Calculated properties

Crystal & Symmetry & System & Method & Remark & Result & measured \\
\hline
Ca₅Al₂P₆ & Pbam & hole-type charge carriers & r2SCAN + spin-orbit coupling & The undoped crystal's own electrons and holes change the coefficient by 10 μV/K or more up to 10¹⁹ per cm³ at 900 K, and the second set's often at heavier doping and lower temperature too. Those values hang on the gap, and on giving electrons and holes the same relaxation time. r2SCAN usually makes a gap too narrow. HSE06 gives these bands a gap of 1.19 eV & highest power factor over relaxation time (300 K) 15 ×10¹⁰ W/(m K² s); highest power factor over relaxation time (600 K) 23 ×10¹⁰ W/(m K² s); highest power factor over relaxation time (900 K) 27 ×10¹⁰ W/(m K² s) & - \\
LiZnPO4 & Pna21 & - & r2SCAN meta-GGA & - & mean on site force constant (Li) 72 N/m; mean on site force constant (Zn) 188 N/m; mean on site force constant (P) 1025 N/m; mean on site force constant (O) 349 N/m & - \\
PdRuO₄ & P2₁/c & - & r2SCAN meta-GGA & - & Neel temperature 317 K; mean field temperature 445 K; Curie Weiss temperature -331 K; magnon bandwidth 171 meV; fastest magnon speed 65 km/s; slowest magnon speed 35 km/s & - \\
La₃Y₄In₄ & Immm & - & r2SCAN meta-GGA & - & net moment 0.2 μB/atom & - \\
Na2S5 & Pnma & at 300 K & r2SCAN meta-GGA & - & lattice thermal conductivity 0.86 W/(m K); isotopically pure lattice thermal conductivity 0.86 W/(m K); lattice thermal conductivity in 100 nm grains 0.77 W/(m K); lattice thermal diffusivity 0.53 mm²/s; isochoric heat capacity 1.62 MJ/(m³ K); heat capacity weighted anharmonic linewidth percent of frequency 5.8 & - \\
In₂GaN₂As & P3m1 & - & PET-OMat-S (machine-learned potential) & - & lowest optical phonon at the zone centre (negative if imaginary) 25.02 cm⁻¹ & - \\
LaRu₂(100) (Fd3̄m)/BaMoO₄(001) (I4₁/a) interface & - & - & r2SCAN+rVV10 with HSE06 band edges & this method failed a lab check: a barrier's change between two metals on one substrate & electron barrier 1.31 eV; hole barrier 4.21 eV & - \\
Al2BPAs2 & P3m1 & at 12 GPa & r2SCAN meta-GGA & without LO-TO splitting & top optical phonon 704 cm-1 & - \\
FeAl2O4 & Fd-3m & - & PBE+U & - & spin moment of Fe 3.29 μB & - \\
beta-KBiP₂Se₆ & - & - & r2SCAN and r2SCAN+rVV10 & signs depend on the cell's orientation & Pockels coefficient (r32) 0.37 pm/V; Pockels coefficient (r63) 0.23 pm/V & - \\
layered boron nitride-structured BN(0001)/Ir(001) interface & - & - & r2SCAN+rVV10 with HSE06 band edges & - & electron barrier 4.12 eV & - \\
interface of NaTa₀.₂₅Nb₀.₇₅O₃ with SrTiO₃, pseudomorphic on La₀.₅Y₀.₅Ga₀.₂₅Sc₀.₇₅O₃(001) & - & - & a dielectric-dependent hybrid + spin-orbit coupling & this method failed a lab check: barrier for electrons & electron barrier from the first layer into the second 0.314 eV & - \\
(111)-oriented wolframite-type GaTaO₄ surface & - & - & r2SCAN meta-GGA & - & surface energy 1.0 J/m2 & - \\
Y₄Zr₃O₁₂ & P1 & - & r2SCAN meta-GGA & signs depend on the cell's orientation & second-harmonic coefficient (d31) 0.34 pm/V; second-harmonic coefficient (d14) 0.12 pm/V; second-harmonic coefficient (d32) -0.07 pm/V; second-harmonic coefficient (d12) -0.02 pm/V & - \\
YCo4Sn2Ge4 & I-42m & - & r2SCAN meta-GGA & - & bulk modulus 133 GPa & - \\
(111)-oriented Li₃Pt₂In₃ surface & P4̄m2 & - & r2SCAN meta-GGA & - & surface energy 0.9 J/m2 & - \\
Fd-3m YPt2(110) on F-43m SiGe(110) & - & - & r2SCAN+rVV10 with HSE06 band edges & this method failed a lab check: a barrier's change between two metals on one substrate & electron barrier 0.772 eV; hole barrier 0.236 eV & - \\
SnSeO₅ & C2/c & - & DFT (PBEsol) & - & mean electron mass 0.46 m_e & - \\
CuAlHfS₄ & Imma & conduction electrons & HSE06 + spin-orbit coupling & - & Seebeck coefficient at 900 K (doping 1e+18 per cm³) -516 μV/K; Seebeck coefficient at 900 K (doping 1e+19 per cm³) -328 μV/K; Seebeck coefficient at 900 K (doping 1e+20 per cm³) -162 μV/K & - \\
Y₂Rh₂Au & P4/mbm & - & r2SCAN meta-GGA & - & width of hyperbolic range 0.00 eV; mean interband ε2 from 800 to 2500 nm 26 & - \\
Hf4IrPd3 & Pm & - & r2SCAN meta-GGA & - & resistivity times mean free path along worst axis 20.2 ×10⁻¹⁶ Ω m² & - \\
beta-Si₃N₄ & - & -1% [0001] uniaxial strain & DFT (PBEsol) & - & energy relative to the unstrained cell 1.628 meV/atom; uniaxial stress, positive in tension -5.015 GPa & - \\
MnNi₅ & Cmmm & - & HSEsol & - & density of states within about 0.2 eV of the Fermi level 0.287 states/eV per atom; spin polarisation near the Fermi level -24.43 %; largest spin moment on one atom 3.898 μB & - \\
Rh₅Sn₂Ge & Pbam & - & r2SCAN meta-GGA & - & states at the Fermi level per eV per atom of its element (Rh 4d) 1.12; states at the Fermi level per eV per atom of its element (Sn 5s) 0.085; states at the Fermi level per eV per atom of its element (Sn 5p) 0.18; states at the Fermi level per eV per atom of its element (Ge 4s) 0.019; states at the Fermi level per eV per atom of its element (Ge 4p) 0.24 & - \\
tetragonal NiZn & - & - & r2SCAN meta-GGA & - & volume 12 Å³/atom & volume 12.19 Å³/atom (diffraction) \\
CrWF₆ & R3̄ & - & r2SCAN+U & - & shear modulus 25.4 GPa; Young's modulus 60.4 GPa; Poisson ratio 0.19; density 5.62 g/cm³; hydrostatic bulk modulus 29.4 GPa; universal anisotropy index 7.7 & - \\
Ca₃Lu₄O₉ & R3 & - & r2SCAN meta-GGA & - & electron Frohlich coupling 2.01; electron polaron binding 132 meV; electron polaron mass 0.64 m_e; hole Frohlich coupling 4.77; hole polaron binding 328 meV; mean longitudinal polar phonon 64 meV & - \\
HfZrCSe & R3m & - & DFT (PBEsol) & doubtful & resistivity from phonons at 300 K (in the basal plane) 26.34 μΩ cm; resistivity from phonons at 300 K (along c) 48.66 μΩ cm; electron-phonon coupling constant λ 0.098; electrons' mean free path at 300 K 25.65 nm & - \\
VCo2B4 & Immm & - & r2SCAN meta-GGA & - & volume 8 Å³/atom & - \\
LiCuMnO₄ & Imma & - & HSE06 hybrid DFT & - & calculated band gap 2.0 eV & - \\
PtAuGa & Imm2 & - & r2SCAN meta-GGA & - & electrons per atom (filled shells, Ga 4p) 2.2; band centre from the Fermi level (filled shells, Ga 4p) -4.17 eV & - \\
MgFe₂Pd₉ & I4/mmm & I4/mmm-type order, 56% pairs of dissimilar atoms & N12 & doubtful: it includes the strain energy of another functional's geometry & energy relative to the P4/mmm order 2.194 meV/atom & - \\